First-principles data

PdPtSb₂ [P3̄m1, trigonal], Si-for-Sb substitution (Si_Sb), 1 out of 18 / HSE06 / substitutional energy -0.2 eV
RbK2Gd(AsO4)2 [P-3m1] / r2SCAN / hole effective mass in the ab plane 6.0 m₀ / effective mass of holes in the c direction 4.3 m₀
BaAu₂O₄ [I4₁/a, tetragonal], O self-interstitial (Oᵢ), chemical potential limit: equilibrium with host decomposition phases / r2SCAN with HSE06 band edges (remark: further charges may be stable) / formation energy at the VBM for charge state 0 2.33 eV / formation energy at the VBM for charge state -1 5.61 eV / formation energy at the VBM for charge state -2 8.77 eV
MnCo₃ [Pmmn, orthorhombic] / r2SCAN + spin-orbit coupling / spin magnetization μ₀M 2.24 T [lab value: Co0.75Mn0.25 (alloy, Fm-3m): saturation moment per atom 0.5 μB (magnetisation)]
Ca₂ZnSb₂ [Cmc2₁, orthorhombic], free holes / HSE06 + spin-orbit coupling / (S²σ/τ)_max at T = 300 K subject to abs(S) ≥ 100 μV/K 2.7 ×10¹⁰ W/(m K² s)
BiCu₂O₄ [P2/m, monoclinic] / r2SCAN+U / compression modulus 48 GPa
Mg₂P₂Se₆ [C2/m, monoclinic], T = 600 K / r2SCAN+rVV10 / cutoff frequency for 50% of the phonon heat transport 41 cm⁻¹ / cutoff frequency for 90% of the phonon heat transport 79 cm⁻¹
Mo₃S₃Se₂Te [Cm, monoclinic], +1.5% equibiaxial strain in (001) / rVV10 / frequency of the lowest Γ-point optical mode (negative values denote imaginary frequencies) 87.16 cm⁻¹
Sr₂Ge₃O₈ [C2/m, monoclinic], vanadium-for-Ge substitution, Wyckoff position 4h (0, 0.26, 0.5) / r2SCAN with HSE06 band edges / ZPL (e⁻ capture at q = +1) 2.51 eV / structural relaxation energy after a defect of charge +1 captures an electron 0.97 eV / mean energy of the phonons coupled to electron capture by a center of charge +1 73 meV / lower bound to the Huang-Rhys S factor for electron capture at a centre in charge state +1 13.4 / classical barrier height Eb for radiationless electron capture at defect charge +1 0.61 eV / Eem (radiative e⁻ capture, initial charge +1) 1.54 eV
RbK₂H₂F [I4/mmm, tetragonal], +0.75% equibiaxial strain in (001) / r2SCAN / unit cell dimension a 4.019 Å / cell parameter along the c axis 16.83 Å / ρ_calc 2.256 g/cm³ / average nearest-neighbour interatomic distance 2.786 Å / d_min(K–first shell) 2.758 Å / longest K bond length in the first coordination shell 2.844 Å
YFeSi [Pnma] / r2SCAN / shortest Fe–Si bond length 2.45 Å / shortest Y–Si bond length 2.92 Å
elemental selenium [C222₁, orthorhombic] / HSE06 + spin-orbit coupling / intrinsic Seebeck coefficient along the c axis at 900 K -378 μV/K
erbium oxyselenide [P3̄m1, trigonal], T = 300 K / r2SCAN / lattice thermal conductivity along the a axis within a single 100 nm grain 11 W m-1 K-1 / phonon thermal conductivity in the b direction inside one 100 nm grain 11 W m-1 K-1 / c-axis lattice thermal conductivity of a single 100 nm grain 6.2 W m-1 K-1
SrAu₃Sb₂ [P1̄, triclinic] / r2SCAN+rVV10 / volume per atom 24 Å³ per atom
SrNb [Cmcm] / r2SCAN / magnetic moment per atom 0.0 μ_B/atom
Ca₂AgWO₆ [P2₁/c, monoclinic] / r2SCAN / formation energy per atom -2.4 eV per atom